Hf₂NbAl [Cmcm] was studied in DFT (PBEsol) (remark: without LO-TO splitting), where its highest optical phonon frequency at Γ equals 304 cm⁻¹. Within DFT (PBEsol), magnesium silicon arsenide [Pna2₁] (remark: without LO-TO splitting) is found to have a highest optical phonon frequency at Γ of 400 cm⁻¹. Within r2SCAN+rVV10, Sr₂SnGeSe₄ [P2/m] (remark: has imaginary modes; without LO-TO splitting) is found to have a highest optical phonon frequency at Γ of 168 cm⁻¹. Within DFT (PBEsol), iron disilicide [P4/mmm] (+1% strain applied along the [001] axis) (remark: without LO-TO splitting) is found to have a highest optical phonon frequency at Γ of 535 cm⁻¹. Within PET-OMAD-S (machine-learned potential), Y₃RuGa₃Ge₂ [P6̄2m] (remark: without LO-TO splitting) is found to have a highest optical phonon frequency at Γ of 215 cm⁻¹. Within PET-OMAD-S (machine-learned potential), La₂CdAl₇ [P4mm] (remark: without LO-TO splitting) is found to have a highest optical phonon frequency at Γ of 382 cm⁻¹. Within PET-OMat-S (machine-learned potential), Ti₅VAu₂ [P4̄m2] (remark: without LO-TO splitting) is found to have a highest optical phonon frequency at Γ of 317 cm⁻¹. Within rVV10, Ge₂Sb₄STe₇ [Pm] (remark: without LO-TO splitting) is found to have a highest optical phonon frequency at Γ of 207 cm⁻¹. Within r2SCAN meta-GGA, Bi2GeO5 [Pnma] (remark: without LO-TO splitting) is found to have a highest optical phonon frequency at Γ of 796 cm⁻¹. MnIr₃ [Pm3̄m] was studied in HSE06 hybrid DFT (remark: doubtful; without LO-TO splitting), where its highest optical phonon frequency at Γ equals 230 cm⁻¹. Within r2SCAN meta-GGA, Cs₂MgZnSTe₂ [Cm] (remark: without LO-TO splitting) is found to have a highest optical phonon frequency at Γ of 383 cm⁻¹. Within r2SCAN meta-GGA, kusachiite (copper bismuth oxide) (remark: not the ground state; without LO-TO splitting) is found to have a highest optical phonon frequency at Γ of 585 cm⁻¹. In the lab, Bi2CuO4 (P4/ncc) shows a highest zone-centre phonon of 589 cm⁻¹ (film, 700 nm, 295 K, Raman).